DFT results

In experiments on unstrained MnNi3 (ordered fcc, Pm-3m), the band gap is 0 eV (metallic, no gap).
Task: estimate the HSE12s result for L12 MnNi3 (space group No. 221) (+1.6% (001) biaxial strain).
Answer: calculated VBM–CBM gap 0.00 eV

Q: What does r²SCAN give for RhSn (space group P6/mmm)?
A: The unscreened free-electron (Drude) plasma energy is 5.44 eV, the minimum Drude plasma frequency over polarization directions is 2.63 eV, the lowest plasmon energy ħω_pl is 13.67 eV, the plasmonic quality factor −ε1/ε2 at 633 nm is 0.06, the solar absorptance of an opaque sample is 41 % and the daylight transmittance of a 10 nm film is 26 %.

Q: What does SevenNet-0 (machine-learned potential) give for strontium bismuth niobium oxide (Sr2BiNbO6) (space group No. 12)?
A: The heat of formation is -2.47 eV atom⁻¹.

Task: estimate the r2SCAN+U result for CoMnPa2O8 (space group I-4).
Answer: VB effective density of states at room temperature 7.3e+19 cm⁻³, energy separation to the next valence band of the same spin 0.21 eV and absolute VBM↑–VBM↓ separation 0.36 eV

Task: estimate the r²SCAN result for Sc4IrPd2 (space group R-3m).
Answer: reflectance (λ = 450 nm) 39 %, reflectance (λ = 550 nm) 45 %, reflectance (λ = 633 nm) 50 % and reflectance (λ = 650 nm) 50 %

Task: estimate the HSE result for a vacancy on the S sublattice (VS) in magnesium cadmium sulfide (MgCd4S5) (space group No. 82) (2c position, (x, y, z) = (0, 0.5, 0.25)).
Answer: (2+/0) level relative to the valence band maximum 1.48 eV and (2+/0) level's depth below the conduction band minimum 1.11 eV

Q: What does r²SCAN give for yttrium nickel phosphide (YNiP) (space group No. 194)?
A: The orbital-resolved DOS at EF for Y 4d (eV⁻¹ per Y atom) is 0.86, the orbital-resolved DOS at EF for Ni 3d (eV⁻¹ per Ni atom) is 0.33 and the orbital-resolved DOS at EF for P 3p (eV⁻¹ per P atom) is 0.17.

Task: estimate the r2SCAN+rVV10 result for Tl2NbBr2Cl4 (space group C2/m).
Answer: absolute local spin moment on Nb including SOC 0.60 μ_B

Task: estimate the r²SCAN result for Pd8AuSn6 intermetallic (space group No. 148).
Answer: heat of formation -0.41 eV atom⁻¹

Task: estimate the r²SCAN result for bismuth zirconium oxide (Bi2ZrO5) (space group No. 62).
Answer: mh* (∥ b) 0.44 m₀, a-axis hole mass mh,a 0.70 m₀ and m*h,∥c 1.4 m₀

Q: What does r²SCAN give for vanadium cobalt germanide (VCoGe) (space group No. 62)?
A: The heat of formation is -0.28 eV atom⁻¹.

Q: What does HSE06 with spin-orbit coupling where it matters, over all directions give for gamma-GeTe (carriers: electrons)?
A: The effective mass of electrons is 0.19 m₀.

Task: estimate the r²SCAN result for ZnGeTeO6 (space group No. 149) (for T = 600 K).
Answer: phonon frequency below which 50% of the heat is carried 88 cm-1 and phonon frequency below which 90% of the heat is carried 353 cm-1

Q: What does r2SCAN+rVV10 give for the (0001) surface of Bi2Se2S (space group No. 166)?
A: The surface ionization potential is 5.91 eV.

Task: estimate the r²SCAN result for Ca3AsBr3 (space group No. 221).
Answer: heat of formation -2.05 eV atom⁻¹

Q: What does r2SCAN with HSE06 band edges give for a vacancy on the Br sublattice (VBr) in Pb2(BO3)Br (space group No. 150) (under the most favorable growth conditions for the defect)?
A: The defect formation energy at the valence band maximum (q = +1) is -1.96 eV, the defect formation energy at the valence band maximum (q = 0) is 1.45 eV and the defect formation energy at the valence band maximum (q = -1) is 5.16 eV.

Q: What does r2SCAN shifted to the HSE06 gap give for NaNb3Te4O16 (space group P21/m)?
A: The direct absorption onset at α = 1 μm⁻¹ is 3.70 eV, the calculated offset of the absorption onset above the band gap is 0.50 eV, the direct absorption onset at α = 10 μm⁻¹ is 4.23 eV, the direct absorption coefficient at 589 nm is 0.00 per μm and the photovoltaic efficiency limit of a 0.5 μm film from direct optical transitions is 1.1 %.

Task: estimate the r²SCAN result for barium scandium sulfide (BaSc2S4) (space group No. 63).
Answer: heat of formation -2.28 eV atom⁻¹

Task: estimate the r²SCAN result for La13Mg2 intermetallic (space group No. 2).
Answer: principal EFG component Vzz at the Mg site -0.27 ×10²¹ V/m², asymmetry parameter of the electric field gradient at Mg 0.94, magnitude of the Mg quadrupole coupling constant 1.30 MHz and highest zero-field quadrupole resonance frequency of the Mg nuclei 0.346 MHz

Q: What does r2SCAN+rVV10 give for Cs2GeSe3 (space group C2/m)?
A: The mh* (∥ b) is 1.4 m₀, the hole effective mass at 17° from the normal to the ab plane is 2.3 m₀ and the hole effective mass mh* at 17° from [100] is 3.6 m₀.

Q: What does HSE give for the (101) surface of lithium tin sulfide (Li2SnS3) (space group No. 15) (Li2SnS3 termination above Li2SnS3, from the bulk band edges)?
A: The surface ionization potential is 6.42 eV.

Task: estimate the r²SCAN result for LiHSeO3 (space group P212121).
Answer: average net Bader charge per Li atom 0.91 e, average net Bader charge per H atom 0.64 e, average net Bader charge per Se atom 2.08 e and average net Bader charge per O atom -1.21 e

Q: What does r2SCAN+rVV10 give for In2VAsSe6 (space group No. 2)?
A: The heat of formation is -0.61 eV atom⁻¹.

Q: What does HSE give for MnRh2Al3 intermetallic (space group No. 123)?
A: The mean density of states in a window of roughly ±0.4 eV centred on EF is 0.250 states/eV per atom, the spin polarization around the Fermi energy is -29.79 % and the maximum spin magnetic moment on a single atom is 3.667 μ_B.

Q: What does r²SCAN give for the (01-18) surface of Ta6Zn7 intermetallic (space group No. 166)?
A: The vacuum work function is 4.36 eV.

Q: What does r²SCAN give for Sc4RuIr intermetallic (space group No. 123)?
A: The imaginary part of the interband dielectric function at 3 eV is 12 and the imaginary part of the interband dielectric function at 5 eV is 12.

When AlSb (F-43m) is measured, the formation enthalpy is -50.4 kJ/mol, or -0.261 eV per atom.
Q: What does GGA-PBEsol give for AlSb (space group F-43m)?
A: The heat of formation is -0.12 eV atom⁻¹.

Q: What does HSE give for tantalum cobalt germanide (TaCoGe) (space group No. 129)?
A: The softest optical mode frequency at q = 0 (negative if unstable) is 91.85 cm-1.

Q: What does r2SCAN+rVV10 give for the (210) surface of In3GaBi4 intermetallic (space group No. 215)?
A: The surface formation energy is 0.45 J m-2.

Q: What does HSE give for LiLaNdSbO6 (space group No. 2) (remark: 4f levels left out)?
A: The calculated VBM–CBM gap is 5.96 eV.

Task: estimate the HSE result for Al on Hf's site next to interstitial F in monoclinic HfO2 (space group P21/c) (remark: Al_Hf–F_i can rearrange into a lower defect).
Answer: net spin moment at charge -2 0 μ_B

Task: estimate the HSE result for Ca vacancy in Ca6SnO8 (space group Fm-3m).
Answer: (2+/0) level relative to the valence band maximum 0.83 eV, (2+/0) level's depth below the conduction band minimum 4.07 eV, (0/−) level relative to the valence band maximum 0.87 eV, (0/−) level's depth below the conduction band minimum 4.03 eV, (−/2−) level relative to the valence band maximum 1.15 eV and (−/2−) level's depth below the conduction band minimum 3.75 eV